Simulation summary

Q: What does r²SCAN give for BaIn4 in C2/m?
A: The volume is 30 Å³ per atom.

Q: What does r²SCAN give for SrLa₂Ga₆ in P6/mmm?
A: The volume is 24 Å³ per atom.

Task: estimate the r2SCAN+U result for schafarzikite (FeSb₂O₄).
Answer: volume 16 Å³ per atom
In the lab, FeSb2O4 (P42/mbc) shows a volume of 15.58 Å³/atom (diffraction).

Task: estimate the r²SCAN result for Mg₂Si₂Sb₃P in C2.
Answer: volume 27 Å³ per atom